Computed values

PBEsol+DMFT at 600 K with a fixed double counting predicts that inverse Heusler Fe2CoSi (F-43m) has a magnetic ions' share of the states at the poorer edge of the gap by DMFT, taken as 0 if there is no gap or a wide band sets it of 0.00 %.
mBEEF predicts that VAl4 (#229) has a net magnetic moment of 0.2 μB per atom.
GAM predicts that GeS2 (Fdd2) has a formation energy of -0.3 eV per atom. As measured, GeS2 (P21/c) has a formation enthalpy of -0.431 eV per atom (at 298 K, by fluorine bomb calorimetry).
r2SCAN with HSE06 band edges predicts that a Ta_Mo center in BaMo4O8(PO4)2 (#121) (at the allowed chemical potentials that minimize its formation energy) has a formation energy with Fermi level in mid gap of 1.28 eV.
DD-RSH-CAM predicts that Na2Bi2O2SSe (#99) has a theoretical smallest direct gap of 2.356 eV.
hybrid DFT (HSE06) gives Ag2TeS3(010) surface (#9) (11.4 Å thick layer) a theoretical smallest direct gap of 2.654 eV.
r2SCAN+rVV10 predicts that Rb3AgPu2S6 (#12) has a net magnetic moment of 0.0 μB per atom.
r2SCAN+rVV10 gives LiBaAs (#187) an isochoric specific heat at 298 K of 0.314 J/(g K).
DFT (r2SCAN) predicts that BaSrInNbO6 (#216) has an energy above hull of 23 meV/atom, a cohesive energy of 5.85 eV/atom and a density of 6.27 g/cm³.
DFT (r2SCAN) gives a self-trapped electron in NaLi3SiO4 (I41/a) (remark: no self-trapped carrier was found) a trapping energy of 0.00 eV.
PBEsol+D3(BJ) predicts that Be2Zn2STe3 (#25) has a mean electron effective mass of 0.19 electron masses.
DFT (r2SCAN) gives Ba2InIrO6 (#12) a hole mass (along c) of 4.2 m_e, a hole mass (along b) of 5.1 m_e and a hole mass (along a) of 5.4 m_e.
r2SCANh gives CuMg30AlTi8N32 (P1) a theoretical band gap of 1.9 eV.
r2SCAN+rVV10 gives SiTeS glass (atomic ratio Si:Te:S = 10:50:40) (remark: a learned potential made the glass) a mean Born charge (S) of -1.53 e, a mean Born charge (Si) of 2.86 e and a mean Born charge (Te) of 0.66 e.
DFT (r2SCAN) predicts that YCuZnP2 (P3m1) (at 300 K) has a cubic forces at classical thermal displacements percent of harmonic of 20, a four phonon percent of heat carrying phonons scattering of 23 and a tunnelling percent of conductivity of 2.
PET-OMat-S (machine-learned potential) gives ZrFe2Pd9 (#123) a volume of 15 Å³ per atom.
r2SCAN+rVV10 predicts that Zn3PBr2Cl (#6) has an electron mass (at 18° from [10−1]) of 0.29 m_e and an electron mass (across that direction) of 0.27 m_e.
r2SCAN with HSE06's shift predicts that amorphous Sb43Ge14Se26Te17 (remark: a learned potential made the glass) has a refractive index at 1550 nm of 4.756.
r2SCAN+U gives CaGe2VO7 (#5) an energy above hull of 63 meV/atom and a density of 4.33 g/cm³.
HSE06+D3(BJ) gives PF3 (#40) a lowest optical phonon at the zone centre (negative if imaginary) of 28.92 cm⁻¹.
DFT (r2SCAN) gives LaPd2In2 (#11) a formation energy of -0.8 eV per atom.
DFT (r2SCAN) gives MoCr2MnB4 (#25) a mean Bader charge (Mo) of 0.73 e, a mean Bader charge (Cr) of 0.87 e, a mean Bader charge (Mn) of 0.69 e and a mean Bader charge (B) of -0.79 e.
DFT (r2SCAN) gives La31Zr (Pm-3m) a density of 6.27 g/cm³ and a cohesive energy of 3.96 eV/atom.
r2SCAN+rVV10 gives Bi2Sn3Te2S4 (#166) a field gradient's asymmetry (Bi) of 0.00, a field gradient Vzz (Te) of 2.66 ×10²¹ V/m² and a field gradient's asymmetry (Te) of 0.00.
DFT (r2SCAN) predicts that PrCrGe3 (P63/mmc) has a bulk modulus of 81 GPa.
r2SCAN+rVV10 predicts that PdSBrCl (#2) has an electron density of states mass of 3.4 m_e, an effective density of conduction states at 300 K of 1.6e+20 per cm³, a distance to the next conduction band of 0.00 eV, a hole mass of 2.5 m_e, a hole density of states mass of 5.1 m_e and an effective density of valence states at 300 K of 2.9e+20 per cm³.
DFT (r2SCAN) gives SrCuAu4Ga2 (#166) a mean Bader basin volume (Sr) of 19.4 Å³, a mean Bader basin volume (Cu) of 10.9 Å³, a mean Bader basin volume (Au) of 23.8 Å³ and a mean Bader basin volume (Ga) of 15.5 Å³.
vdW-DF2 predicts that TbPO4 (I41/amd) has an isotropic shear modulus of 59.4 GPa, an isotropic Young's modulus of 155 GPa, an isotropic Poisson's ratio of 0.307, an elastic constant C11 of 253 GPa, an elastic constant C12 of 24.7 GPa and an elastic constant C13 of 88.7 GPa.
r2SCAN+D3(BJ) gives 2H-TaS2 (under uniaxial strain of +3% in the [1-100] direction) a mean transverse strain of -0.594 %.
r2SCAN+rVV10 gives WSi2N4 on HgI2 a binding energy of 12.3 meV/Å², a spacing of 3.50 Å and an interface dipole of -0.0877 eV.
hybrid DFT (HSE06) predicts that the In_Hf–In_Hf center in monoclinic HfO2 has a transition level above valence band (0/-2) of 1.29 eV and a transition level below conduction band (0/-2) of 4.39 eV.
DFT (r2SCAN) gives Sc2TiIn3 (#65) a log moment slope with log volume of 0.75 and a hydrostatic bulk modulus of 78.4 GPa.